intermetallic NbIr₃ (Pm-3m, No. 221) was studied in DFT (r2SCAN), where its V/N equals 14.8 Å^3/atom. Experimentally, it has a volume of 14.75 Å³/atom (diffraction).
Within DFT (r2SCAN), Heusler Co₂ZrAl is found to have a total magnetic moment per atom of 0.00 Bohr magnetons per atom. In the lab, it shows a saturation moment per atom of 0.152 μB (L2_1).
LiO₃Br (R3m, No. 160) was studied in LAK, where its hole effective mass mh* harmonically averaged over directions equals 1.043 m₀.
Within hybrid DFT (HSE06), the bismuth mercury oxide Bi₂HgO₆ (P-31m, No. 162) is found to have a V/N of 14.5 Å^3/atom.
The (0 1 0) face of Ta₃CN₂ (Amm2, No. 38) (t_film = 9.2 Å) was studied in DFT (LDA), where its electron work function equals 4.52 eV.
BaTeO3 (P21/m) was studied in r2SCAN+rVV10, where its static dielectric constant equals 11.8. Measurements on BaTeO3 (phase not stated) find a static permittivity of 10 (ceramic, microwave frequency).
the cesium hafnium zirconium oxide Cs₂HfZr₃O₉ (R3m, No. 160) was studied in DFT (r2SCAN), where its mass per unit volume equals 6.03 g/cc, its E_compound − E_competing phases equals 85 meV/atom and its cohesive energy Ec equals 6.60 eV/atom.
intermetallic RuPd (P4/mmm, No. 123) was studied in PET-OMAD-S (machine-learned potential) (remark: doubtful: the cell and its end members may not have kept one structure), where its ΔE_mix vs. Fm-3m Pd and Fm-3m Ru equals 227.4 meV/atom.
the lithium europium fluoride LiEuF₃ (Pnma, No. 62) (metal: Li) was studied in DFT (r2SCAN), where its reduction potential vs. Li equals 0.21 V, its gravimetric lithium storage capacity in the initial reduction step equals 248 mAh/g, its Vox vs. Li equals 2.61 V and its Qox (first step, Li extraction) equals 62 mAh/g.
Within DFT (LDA), ZrPtGe (F-43m) is found to have a hole effective mass mh* harmonically averaged over directions of 0.403 m₀, a G_VRH of 67.34 GPa, a VRH Young's modulus of 178.1 GPa, an elastic stiffness coefficient c11 of 234.1 GPa and an elastic stiffness coefficient c12 of 133.6 GPa.
half-Heusler ScPtSb (F-43m, No. 216) was studied in DFT (r2SCAN), where its polycrystalline Poisson's ratio ν (Hill average) equals 0.290, its longitudinal sound velocity vl (polycrystalline) equals 4.669 km s⁻¹, its polycrystalline transverse sound velocity equals 2.537 km s⁻¹ and its ΘD (elastic) equals 303.7 K.
Within r2SCAN+rVV10, ordered Cs₀.₅Li₁.₅S (C2/m, No. 12) is found to have a mass per unit volume of 2.80 g/cc, an E_compound − E_competing phases of 30 meV/atom and a cohesive energy Ec of 3.40 eV/atom.
Within DFT (r2SCAN), the barium platinum boride BaPt₃B₂ (P6/mmm, No. 191) is found to have a V/N of 15.1 Å^3/atom.
Nb3Co (Pm-3n) was studied in DFT (r2SCAN), where its formation energy equals -0.01 eV/atom.
Within DFT (r2SCAN), intermetallic K₂AuBi (Cmcm, No. 63) is found to have a total magnetic moment per atom of 0.00 Bohr magnetons per atom.
Within VASP (PBEsol with hybrid band edges), Ge, doped with 10^20.17 cm⁻³ Ga, grown at 700 °C is found to have a log10 of the hole concentration in cm⁻³ of 20.17, an acceptor transition level relative to the VBM of 0.00817 eV, a base-10 logarithm of the equilibrium solubility in cm⁻³ of 20.49 and a supersaturation Δμ of -0.206 eV.
the lithium beryllium vanadium oxide LiBeVO₄ (I2₁2₁2₁, No. 24) was studied in r2SCAN+U, where its formation energy equals -2.55 eV/atom.
the Rh₃Au/Ru(0001) surface at 1 Pa and 25 °C was studied in our DFT code (PBE), where its energy change of the most favourable swap with the second atomic layer equals 0.48 eV, its ΔE‡(O + H) equals 1.33 eV, its activation energy for OH + H equals 0.82 eV and its decimal logarithm of the time required for cleaning, in s equals 8.03.
Ti₂HfCN₂ (Imm2, No. 44) (+1% [100] uniaxial strain) was studied in PET-MAD-S 1.6 (machine-learned potential), where its V/N equals 10.6 Å^3/atom.
U2AsP (R-3m) was studied in DFT (PBE), where its formation energy equals -0.86 eV/atom.
MgTeSe (P2₁3, No. 198) was studied in r2SCAN+rVV10, where its total magnetic moment per atom equals 0.00 Bohr magnetons per atom.
Within DFT (r2SCAN), the (10-10) face of C14 Laves phase TaCo₂ (t_film = 12.2 Å) is found to have a mean nearest-neighbor separation of 2.437 Å, a slab thickness between the outermost nuclei of 10.95 Å and a minimum atomic pair distance r_min of 2.232 Å.
Within DFT (r2SCAN), AgBiS2 (C2/c) is found to have a total magnetic moment per atom of 0.00 Bohr magnetons per atom.
rhombohedral BTO (+1.5% [0001] uniaxial strain) was studied in DFT (PBEsol), where its V/N equals 12.8 Å^3/atom. Experiment gives unstrained BaTiO3 (R3m) a volume of 12.84 Å³/atom (diffraction).
the potassium manganese hydride K₃MnH₅ (I4/mcm, No. 140) was studied in DFT (r2SCAN), where its mass per unit volume equals 1.79 g/cc, its E_compound − E_competing phases equals -5 meV/atom and its cohesive energy Ec equals 2.18 eV/atom.
K2W3Mo3Te6 (P-6) was studied in hybrid DFT (HSE06), where its computed VBM–CBM gap equals 0.39 eV.
NaLiMoO4 (Pnma) was studied in DFT (r2SCAN), where its energy gain on self-trapping of an excess electron equals 1.21 eV, its separation between the self-trapped electron level and the bottom of the conduction band equals 2.69 eV and its E_CBM − E_level for an electron self-trapped on molybdenum equals 2.69 eV.
Within r2SCAN+rVV10 with independent particles and HSE06's gap, at long wavelengths, the lithium aluminum tin antimonide LiAlSn₂Sb₄ (I-4, No. 82) is found to have an independent-particle birefringence Δn in the long-wavelength limit of 0.021 and a zero-frequency IPA refractive index n(0) of 3.56.
Within DFT (r2SCAN), the strontium gallium nitride Sr₃Ga₂N₄ (Pnna, No. 52) is found to have an optical permittivity ε_opt of 5.54, a frequency of the softest optical mode at the Brillouin-zone center of 35 cm^-1, a highest phonon frequency at Γ with the non-analytical term correction of 647 cm^-1 and a mean polar phonon frequency of 67 cm^-1.
La2Si6O15 (R-3c) was studied in DFT (r2SCAN), where its E_compound − E_competing phases equals 32 meV/atom.
Within PET-OMAD-S (machine-learned potential), As_{Si} (site 2 of 2) in ordered Sn₀.₁₂₅Ge₀.₆₂₅Si₀.₂₅ (P3m1, No. 156) (1/8 substitution) is found to have a ΔE_sub of 0.31 eV.
intermetallic La₃Ga (Pm-3m, No. 221) was studied in DFT (r2SCAN), where its total magnetic moment per atom equals 0.00 Bohr magnetons per atom.